Simulation summary

crystal & symmetry & experimental value & theory & volume [Å³ per atom] \\
\hline
rhombohedral Br$_{6}$HgNpRb$_{2}$ & R3 & - & r2SCAN+U & 45 \\
rhombohedral ordered Mg$_{0.8}$Cd$_{0.2}$Te & R3m & - & PBEsol+D4 & 33 \\
orthorhombic Al$_{3}$Cl$_{4}$O$_{4}$V & Fmm2 & - & BEEF-vdW & 16 \\
C54 niobium disilicide & - & NbSi2 (P6222): volume 14.60 Å³/atom (diffraction) & r²SCAN & 15 \\